Calculated properties

Calculations on CsMoF7 [#205] with r2SCAN yield a calculated band gap of 3.93 eV.
With HSE06, we obtain for CrNb2CN2 [Immm] (+3% biaxial strain in the (010) plane) a calculated band gap of 0.00 eV.
Calculations on KBaRhO3 [#12] with HSE06 yield a calculated band gap of 1.97 eV.
Calculations on KTlSn [#12] with HSE06 yield a calculated band gap of 0.00 eV.
Calculations on ZnTe (on the r2SCAN+rVV10 structure) with r²SCANh yield a calculated band gap of 2.43 eV. As measured, ZnTe (F-43m) has a band gap of 2.39 eV (2 K).
Calculations on K2NaInI4 [P2/m] (+1.5% uniaxial strain along [010], other dimensions held) with r2SCAN yield a calculated band gap of 3.14 eV.
With HSE06+D3, we obtain for a nanosheet of TiCl2 [#12] (1 layer) a calculated band gap of 1.03 eV.
With HSE06, we obtain for C15H16N2O3S [#2] a calculated band gap of 3.73 eV.
Calculations on Cu2ZnSiSSe3 [#8] with LC-ωPBE yield a calculated band gap of 6.48 eV.
With HSE06, we obtain for MgGaF5 [C2/c] a calculated band gap of 8.05 eV.
With optPBE-vdW, we obtain for Pb3GeO8 [#3] (-3% biaxial strain in the (001) plane) a calculated band gap of 0.00 eV.
With PBEsol, we obtain for K2VCl3F [#71] (spins alternating (001) planes) a calculated band gap of 0.00 eV.